Computed values

cubic barium gadolinium neptunium oxide Ba₂GdNpO₆ (#225) by DFT-r2SCAN => calculated least direct gap 1.06 eV
monoclinic hafnium iridium silicide Hf₂IrSi₂ (#12) by DFT-r2SCAN => density of states within about 0.4 eV of the Fermi level 0.325 states/eV per atom
TiNbAu (P4/nmm), +1.6% uniaxial strain along [100] by r2SCAN+rVV10 => volume 17 Å³ per atom
Al3NPAs (P3m1), +1% biaxial strain in the (11-20) plane by DFT-r2SCAN => lowest optical phonon at the zone centre (negative if imaginary) 87.56 cm⁻¹
rhombohedral CdTi(BO₃)₂ (#148) by DD-r2SCANH with spin-orbit coupling => calculated band gap 5.4 eV
cubic YScZnGa intermetallic (#216) by DFT-r2SCAN => states at the Fermi level 0.64 per eV per atom
hexagonal titanium diboride (10-12)/monoclinic lutetium pyrosilicate (110) stack by r2SCAN+rVV10 => shortest distance across 1.95 Å, interface dipole -0.07 eV
tetragonal barium hafnium selenide Ba₄Hf₃Se₁₀ (#139) by DFT-HSE06 => volume 30 Å³ per atom
tetragonal calcium ruthenium arsenide CaRuAs₂ (#129) by DFT-r2SCAN => states at the Fermi level 0.37 per eV per atom
monoclinic ScAs₃O₉ (#9), temperature: 600 K by DFT-r2SCAN => frequency below which heat is carried (50%) 39 cm-1, frequency below which heat is carried (90%) 214 cm-1
tetragonal Hf₂TaRu intermetallic (#123) by MACE-MPA-0 (machine-learned potential) => shear modulus (Hill average) 54.02 GPa, Young's modulus (Hill average) 146.8 GPa, elastic constant C11 254.2 GPa, elastic constant C12 129.9 GPa, elastic constant C13 136.2 GPa, elastic constant C33 241.6 GPa
orthorhombic CsNbO(SO₄)₂ (#62) by DFT-r2SCAN (remark: has imaginary modes; without LO-TO splitting) => highest zone-center phonon frequency 1341 cm⁻¹
GeP2Se6 (R3) by r2SCAN+rVV10 => calculated band gap 0.6 eV
Ti4AlCN2 (P63/mmc), Pb substituting for Al, 12.5% Pb by DFT-r2SCAN => density of states within about 0.4 eV of the Fermi level 0.380 states/eV per atom
alpha-vanadium(V) oxide, +2.25% [010]/[001] shear strain by DFT-PBEsol => calculated smallest direct gap 2.036 eV [lab value: unstrained V2O5 (Pmmn): smallest direct gap = 2.3 eV (powder, diffuse reflectance)]
hexagonal La₂₃Mg₄Ni₇ intermetallic (#186) by DFT-r2SCAN => electrons per atom (filled shells, La 5d) 2.4, band centre from the Fermi level (filled shells, La 5d) -1.26 eV, electrons per atom (filled shells, La 4f) 0.1, band centre from the Fermi level (filled shells, La 4f) -1.11 eV, electrons per atom (filled shells, Ni 3d) 8.8, band centre from the Fermi level (filled shells, Ni 3d) -2.07 eV